Simulation summary

monoclinic Ba₂Mn₂S₅ (C2/m, no. 12) / DFT (r2SCAN) / bulk modulus K: 48 GPa
tetragonal HfZr₂ (I4/mmm, no. 139) / DFT (PBEsol) / electrical resistivity at 300 K: 35.1 μΩ-cm
tetragonal NiTi₂Zn (P4/mmm, no. 123) / DFT (r2SCAN) / mean Ti Bader volume: 11.1 Å^3 / mean Ni Bader volume: 17.3 Å^3 / mean Zn Bader volume: 18.2 Å^3
orthorhombic Ir₂Sn₂Zn (Immm, no. 71) / DFT (r2SCAN) / n(Sn 5p) per atom summed over filled states: 2.7 / occupied Sn 5p band center relative to the Fermi level: -4.44 eV
orthorhombic AsCrSe₃ (Pnma, no. 62) / r2SCAN+rVV10 / nearest-neighbour bond length d(As–Se): 2.46 Å / nearest-neighbour bond length d(Cr–Se): 2.49 Å
Ni2GeSi (P21/m), (001) surface, 17.0 Å film / DFT (PBEsol) / density of states within about 0.2 eV of the Fermi energy: 0.350 states/eV per atom
trigonal AgCrF₆Ni (P3̄1c, no. 163) / r2SCAN+U and HSE06 / high-frequency relative permittivity: 2.41 / ionic permittivity: 2.78 / refractive index: 1.55 / birefringence Δn: 0.051 / reflectance R (hν < Eg): 0.047 / αel: 9.31 Å³ per formula unit
tetragonal InNb₈ (I4/mmm, no. 139) / DFT (r2SCAN) / mean Nb Bader volume: 18.1 Å^3 / mean In Bader volume: 21.4 Å^3
cubic AsBa₂LaO₆ (Fm3̄m, no. 225) / evGW0@r2SCAN / calculated minimum vertical band gap: 5.950 eV
orthorhombic Mg₃Rh₄Ta (Pmmm, no. 47) / DFT (r2SCAN) / electronic density of states at the Fermi level N(EF): 0.34 per eV per atom
rutile IrO₂, under uniaxial strain of -1% in the [100] direction / OFR2 / volume per atom: 10.7 Å^3/atom [experiment: unstrained IrO2 (P42/mnm): volume = 10.68 Å³/atom (diffraction)]
hexagonal Bi₅Y₃Zr (P6₃/mcm, no. 193) / r2SCAN+rVV10 / Y 4d partial density of states at the Fermi level per eV per Y atom: 0.33 / Zr 4d partial density of states at the Fermi level per eV per Zr atom: 0.50 / Bi 6s partial density of states at the Fermi level per eV per Bi atom: 0.010 / Bi 6p partial density of states at the Fermi level per eV per Bi atom: 0.35
tetragonal GaIn₄RhSc (P4/mmm, no. 123) / DFT (r2SCAN) / lightness in the CIE L*a*b* color space: 81 / CIELAB a*: 3 / yellowness (b*): 0.00 / C*: 3
monoclinic AlGa₂O₆Sc (C2/c, no. 15) / DFT (r2SCAN) / frequency ω of the strongest infrared-active mode: 606 cm^-1 / integrated IR intensity (strongest peak): 1322 km/mol / sum of IR intensities: 7829 km/mol / frequency of the highest polar LO mode: 816 cm^-1
T′-Nd2CuO4 (I4/mmm) / DFT (PBE) (remark: 4f moments left out) / m_spin(Cu): 0.00 μ_B [experiment: ordered moment = 0.46 μB (for Cu, 80 K, neutron powder diffraction)]
HfNI (R-3m) / r2SCAN+rVV10 / me*: 0.93 m_0
tetragonal AsCoHNd (P4/nmm, no. 129) / DFT (r2SCAN) / bulk modulus K: 96 GPa
hexagonal B₂LaMgNi₈ (P6/mmm, no. 191) / DFT (r2SCAN) / Re(ε) at 633 nm: -6.9 / imaginary part of the dielectric constant at a wavelength of 633 nm: 26
orthorhombic Ni₅Pt₆Zn (Immm, no. 71) / DFT (r2SCAN) / mean Ni Bader volume: 9.9 Å^3 / mean Pt Bader volume: 16.7 Å^3 / mean Zn Bader volume: 9.8 Å^3
LiAgIrF6 (C2/c), 193Ir Mössbauer spectrum / DFT (r2SCAN) / δIS (Ir, rel. to Ir metal): -1.84 mm/s
tetragonal WB(001) on top of cubic AgBr(100) / r2SCAN+rVV10 (remark: this method failed a lab check: work of separation) / interface separation energy: 1.21 J m⁻²
Ni₅Ga₃/β-Ga₂O₃(010) interface / DFT (r2SCAN) / interface energy: 1.89 J m⁻²
monoclinic CdK₂Np₃O₁₂ (C2/m, no. 12) / DFT (r2SCAN) / E_above_hull: 86 meV/atom / cohesive energy: 5.28 eV/atom / crystallographic density Dx: 5.41 g/cm3 / formation energy per atom including spin-orbit coupling: -2.563 eV/atom
hexagonal RuS₆V₃ (P6₃22, no. 182) / DFT (r2SCAN) / shear elastic modulus: 77.3 GPa / elastic modulus: 176 GPa / Poisson ratio: 0.14 / crystallographic density Dx: 4.69 g/cm3 / bulk modulus B: 80.3 GPa / Ranganathan–Ostoja-Starzewski anisotropy index: 0.08